First-principles data

Measurements on SnS2 (P-3m1) find a thermal conductivity of 3.45 W/(m K) (nanostructure, 16 nm, in the basal plane, 295 K, microfabricated thermoelectric measurement platform).
Task: estimate the r2SCAN+rVV10 result for SnS2 in R-3m (at 300 K).
Answer: lattice thermal conductivity 10 W/(m K), isotopically pure lattice thermal conductivity 10 W/(m K), lattice thermal conductivity in 100 nm grains 6.4 W/(m K), lattice thermal diffusivity 6.3 mm²/s, isochoric heat capacity 1.63 MJ/(m³ K) and heat capacity weighted anharmonic linewidth percent of frequency 1.9

Task: estimate the r2SCAN+rVV10 result for CuHg2GaSe4 in I-42m (at 300 K).
Answer: lattice thermal conductivity (a) 1.2 W/(m K), lattice thermal conductivity (b) 1.2 W/(m K) and lattice thermal conductivity (c) 0.63 W/(m K)

Task: estimate the r2SCAN+rVV10 result for Au3 Ta1 Te4 in P-43m (T = 300 K).
Answer: lattice thermal conductivity 1.9 W/(m K), isotopically pure lattice thermal conductivity 1.9 W/(m K), lattice thermal conductivity in 100 nm grains 0.93 W/(m K), lattice thermal diffusivity 1.4 mm²/s, isochoric heat capacity 1.34 MJ/(m³ K) and heat capacity weighted anharmonic linewidth percent of frequency 2.9

Q: What does r2SCAN give for alpha-B6O (T = 300 K)?
A: The lattice thermal conductivity (a) is 270 W/(m K), the lattice thermal conductivity (b) is 270 W/(m K) and the lattice thermal conductivity (c) is 200 W/(m K).

Q: What does r2SCAN+rVV10 give for S2 Tl1 Tm1 in R-3m (T = 300 K)?
A: The lattice thermal conductivity is 2.0 W/(m K), the isotopically pure lattice thermal conductivity is 2.0 W/(m K), the lattice thermal conductivity in 100 nm grains is 1.6 W/(m K), the lattice thermal diffusivity is 1.3 mm²/s, the isochoric heat capacity is 1.57 MJ/(m³ K) and the heat capacity weighted anharmonic linewidth percent of frequency is 3.9.

Task: estimate the r2SCAN result for Fe2AlB2 MAB phase (T = 600 K) (remark: metallic, and in good metals electrons carry most of the heat; by PBEsol, their part is 23 W/(m K) at 300 K; the lattice part leaves out scattering by electrons, so may be too high).
Answer: lattice thermal conductivity 19 W/(m K), isotopically pure lattice thermal conductivity 19 W/(m K), lattice thermal conductivity in 100 nm grains 14 W/(m K), lattice thermal diffusivity 4.6 mm²/s, isochoric heat capacity 4.15 MJ/(m³ K) and heat capacity weighted anharmonic linewidth percent of frequency 1.3

Task: estimate the r2SCAN result for Al2 Mg2 N4 Sr1 in Cm (T = 600 K).
Answer: lattice thermal conductivity (a) 5.2 W/(m K), lattice thermal conductivity (b) 8.8 W/(m K) and lattice thermal conductivity (c) 5.1 W/(m K)

Q: What does r2SCAN+U give for ilmenite-type NiTiO3 (T = 300 K)?
A: The lattice thermal conductivity (a) is 12 W/(m K), the lattice thermal conductivity (b) is 12 W/(m K) and the lattice thermal conductivity (c) is 13 W/(m K).

Q: What does r2SCAN+U give for La1 Mo1 O4 in C2/c (T = 600 K)?
A: The lattice thermal conductivity is 1.8 W/(m K), the isotopically pure lattice thermal conductivity is 1.8 W/(m K), the lattice thermal conductivity in 100 nm grains is 1.6 W/(m K), the lattice thermal diffusivity is 0.65 mm²/s, the isochoric heat capacity is 2.81 MJ/(m³ K) and the heat capacity weighted anharmonic linewidth percent of frequency is 7.4.

Task: estimate the r2SCAN result for Ba1 O6 P1 V1 in P21/c (T = 600 K).
Answer: lattice thermal conductivity 1.1 W/(m K), isotopically pure lattice thermal conductivity 1.2 W/(m K), lattice thermal conductivity in 100 nm grains 1.1 W/(m K), lattice thermal diffusivity 0.43 mm²/s, isochoric heat capacity 2.65 MJ/(m³ K) and heat capacity weighted anharmonic linewidth percent of frequency 5.6

Task: estimate the r2SCAN result for NaSr3RuO6 in R-3c (at 300 K).
Answer: lattice thermal conductivity (a) 4.8 W/(m K), lattice thermal conductivity (b) 4.8 W/(m K) and lattice thermal conductivity (c) 5.2 W/(m K)

Task: estimate the r2SCAN result for Ba1 O5 Pr2 Zn1 in I4/mcm (T = 300 K).
Answer: lattice thermal conductivity 3.0 W/(m K), isotopically pure lattice thermal conductivity 3.0 W/(m K), lattice thermal conductivity in 100 nm grains 2.4 W/(m K), lattice thermal diffusivity 1.3 mm²/s, isochoric heat capacity 2.37 MJ/(m³ K) and heat capacity weighted anharmonic linewidth percent of frequency 3.3